DFT results

r2SCAN+rVV10 predicts that CuSr2Ba (space group Cmcm) has a Ba 5p orbital occupancy per atom of 6.0, an occupied Ba 5p band center relative to the Fermi level of -14.45 eV, a Cu 3d orbital occupancy per atom of 9.9 and an occupied Cu 3d band center relative to the Fermi level of -2.87 eV.
r2SCAN shifted to the HSE06 gap predicts that PuRhF6 (space group R-3) has a static index of refraction (electronic only) of 1.80, an ε_∞ of 3.24, an index of refraction n for 589 nm light of 1.97, an optical anisotropy Δn in the long-wavelength limit of 0.155, a Δn at 589 nm of 0.295 and a direct absorption onset at α = 1 μm⁻¹ of 2.54 eV.
r2SCAN+U+rVV10 gives MnNaGe2Cl8 (space group P-1) a m*_DOS,h of 4.1 m_e, an effective valence band density of states (300 K) of 2.1e+20 cm⁻³ and a spacing between the uppermost valence band and the next one of like spin of 0.03 eV.
r2SCAN predicts that Au2Pd5Ni (space group Pbam) has a mean Ni Bader volume of 11.2 Å³, a mean Pd Bader volume of 15.1 Å³ and a mean Au Bader volume of 17.3 Å³.
r2SCAN gives Cu2YLiP2 (space group P-3m1) an Y 4d orbital occupancy per atom of 2.2, a Cu 3d orbital occupancy per atom of 9.7, an occupied Cu 3d band center relative to the Fermi level of -3.74 eV, a P 3p orbital occupancy per atom of 4.3 and an occupied P 3p band center relative to the Fermi level of -4.05 eV.
r2SCAN with spin–orbit coupling gives cubic TiS2 (space group Fd-3m) (remark: The undoped crystal's own electrons and holes change the coefficient by 10 μV/K or more up to 10¹⁹ per cm³ at 300 K, up to 10²⁰ at 600 K and up to 10²⁰ at 900 K, and the second set's often at heavier doping and lower temperature too. Those values, of which some even have their sign reversed, hang on the gap, and on giving electrons and holes the same relaxation time. r2SCAN usually makes a gap too narrow. HSE06 gives these bands a gap of 0.23 eV) an intrinsic carrier density at 300 K of 1.3e+19 cm⁻³, an intrinsic carrier density at 600 K of 5e+19 cm⁻³ and an intrinsic carrier density at 900 K of 1.2e+20 cm⁻³.
r2SCAN gives Y3Ag4Zn2 (space group C2/m) an Y 4d orbital occupancy per atom of 2.3, an occupied Y 4d band center relative to the Fermi level of -2.00 eV, an Ag 4d orbital occupancy per atom of 9.8, an occupied Ag 4d band center relative to the Fermi level of -5.19 eV, a Zn 3d orbital occupancy per atom of 10 and an occupied Zn 3d band center relative to the Fermi level of -7.34 eV.
r2SCAN gives Cu3NiLa2 (space group Pmm2) a CIE L* of 79, an a* of 1, a b* of 3 and a C* of 3.
r2SCAN predicts that Cu2Ru2La3Ge4 (space group Immm) has a ρ × λ (worst axis) of 29.6 ×10⁻¹⁶ Ω m².
Experimentally, undoped Ta2O5 (phase not stated) has a band gap of 4.2 eV (300 K). EV93 gives Al_Ta in Ta2O5 (tantalum pentoxide) (space group Pmmn) (12.5% Al) (remark: doubtful: the moment doesn't fit the electron count, so bands are partly filled on this k-mesh) a calculated largest energy gap near the Fermi level of 2.212 eV and a calculated gap between the highest occupied and lowest unoccupied levels of 0.000 eV.
r2SCAN+rVV10 with HSE06 band edges gives N_S in PtP2S6 (space group C2) (site 4c at 0.24 -0.0 0.76) (remark: further charges may be stable) a ZPL position for hole capture by a center of charge -1 of 1.01 eV, a lattice relaxation energy for hole capture by the -1 charge state of 0.18 eV, a mean phonon energy of the q → q + 1 hole-capture transition with q = -1 of 65 meV, a HR factor S, lower limit (h⁺ capture, charge state -1) of 2.8, a classical barrier height E_b for nonradiative h⁺ capture at q = -1 of 0.95 eV and an E_em (radiative h⁺ capture, initial charge -1) of 0.83 eV.
When GaTe0.5Se0.5 (alloy, monoclinic, C2/m) is measured, the band gap is 1.8 eV (nanostructure, photoluminescence). HSE06+D3(BJ) gives a neutral Te vacancy (site 2 of 2) in Ga2TeSe (space group P-1) (32-atom cell) a calculated largest energy gap near the Fermi level of 0.531 eV and a calculated gap between the highest occupied and lowest unoccupied levels of 0.531 eV.